Simulation summary

DFT-r2SCAN run on RaBaSn2O6 (P4/mmm, #123) finished: magnetization M = 0.00 μ_B/atom
PBEsol+U+V (U and V by linear response) run on O3-NaCrO2 finished: largest atomic magnetic moment from PBEsol+U+V = 2.51 μB
DFT-PBE run on CaMnP2 (I-42d, #122) finished: ρ = 3.13 g/cm^3, E_compound − E_competing phases = 384 meV atom⁻¹, energy of cohesion = 3.68 eV per atom, total DOS at the Fermi energy = 0.27 per eV per atom
DFT-HSE06 run on YCuZn2Te4 (R3m, #160) finished: computed band gap = 1.10 eV
DFT-r2SCAN run on scheelite-type RbTcO4 (I41/a) finished: ρ = 3.66 g/cm^3, E_compound − E_competing phases = -154 meV atom⁻¹, energy of cohesion = 4.91 eV per atom
DFT-r2SCAN run on FeIr7 (P4/mmm, #123) finished: square root of the Fermi-surface average of v_F² = 4.81 10⁵ m/s
DFT-r2SCAN run on KNi2(PO4)2 (R-3, #148) (remark: the magnetic order is undecided) finished: magnetization M = 0.23 μ_B/atom
DFT-PBE run on ordered Cs0.75K0.25Ag (Pm-3m, #221) finished: E_f = 0.12 eV per atom
DFT-r2SCAN run on U6C5As3 (C2/m, #12) finished: largest site-resolved magnetic moment = 1.96 μB, μ_0M_s = 0.20 T, modulus of the electron spin polarization P(E_F) = 19 %, energy of the lowest non-ferromagnetic order relative to the ferromagnetic state = -19 meV per magnetic atom
VASP (PBEsol) run on RhGa (B2) with Ga richness of 0.6 finished: area fraction of the dominant facets = 88.7 %, mean electron work function = 4.94 eV, mean surface stress τ = 4.36 N/m
DFT-r2SCAN run on CsTaF6 (R-3) finished: electronic contribution to the dielectric constant = 2.21
r²SCAN+rVV10 run on Zn2AlAsSe2 (P3m1, #156) finished: volume per atom = 22.5 Å³/atom
PBE+D3 run on CuAu-ordered Ga0.5Al0.5As (P-4m2, #115) finished: minimum optical phonon frequency ω_min at the Γ point (imaginary modes negative) = 84.54 1/cm
DFT-r2SCAN run on Ba3Pb2O7 (I4/mmm, #139) finished: computed smallest direct gap = 1.16 eV
PET-OMAD-S (machine-learned potential) run on CaCd2As2 (P-3m1, #164) finished: bulk modulus B = 54 GPa
PBE+D3(BJ) run on W2Re2S4TeSe3 (Pm), at 1 GPa finished: lattice constant a = 5.591 Å, length of lattice vector b = 3.205 Å, c-axis lattice parameter = 12.46 Å, ρ = 9.167 g/cm^3, mean nearest-neighbor separation = 2.445 Å, shortest bond length from Re to its first coordination sphere = 2.360 Å
DFT-HSE06 run on PtS (P42/mmc, #131) finished: volume per atom = 18.6 Å³/atom [experiment: volume 18.36 Å³/atom (diffraction)]
DFT-PBE run on Na4H3I (Pm-3m, #221) finished: E_f = -0.28 eV per atom
the Bethe-Salpeter equation (on r²SCAN's bands) run on PbSnF4 (R-3m, #166) finished: BSE-calculated electron–hole binding energy of the lowest-lying spin-singlet exciton = 0.610 eV, E(first bright exciton) − E(S_1) = 0.000 meV, total oscillator strength per unit volume of the lowest-energy bright exciton = 3.40 per nm³, oscillator strength f of the lowest-energy bright exciton, maximized over light polarization = 5.1 per nm³, E(S_1) − E(T_1) = 743.3 meV
DFT-PBEsol run on ε-HfH2 (I4/mmm, #139), -1.6% (001) biaxial strain finished: electrical resistivity at 300 K = 16.1 μΩ-cm
BEEF-vdW run on LiY2Si2 (P4/mbm, #127), compare: mixture finished: DFT formation energy E_form (BEEF-vdW) = -0.646 eV per atom, BEEF-vdW ensemble standard deviation of the formation energy = 0.096 eV per atom, ensemble uncertainty of the reaction energy for formation from the competing phases = 10 meV atom⁻¹, fraction of ensemble samples in which its formation from the competing phases is energetically favourable = 0.0 %
DFT-r2SCAN run on MnCoB (Pbam) finished: ρ = 7.43 g/cm^3, E_compound − E_competing phases = -41 meV atom⁻¹, energy of cohesion = 5.09 eV per atom, total DOS at the Fermi energy = 0.35 per eV per atom
SevenNet-0 (machine-learned potential) run on TiV2CN2 (P-6m2) finished: E_f = -0.89 eV per atom
PET-MAD-S 1.6 (machine-learned potential) run on NbTiN2 (R3m, #160) finished: minimum optical phonon frequency ω_min at the Γ point (imaginary modes negative) = 122.7 1/cm